r²SCAN gives hexagonal InN (+1.5% isotropic strain within the (0001) plane) (remark: doubtful: the gap is so narrow that the bands may be crossed or inverted) a calculated E_gap of 0.09 eV. As measured, unstrained InN (P63mc) has a band gap of 0.7 eV (photoluminescence).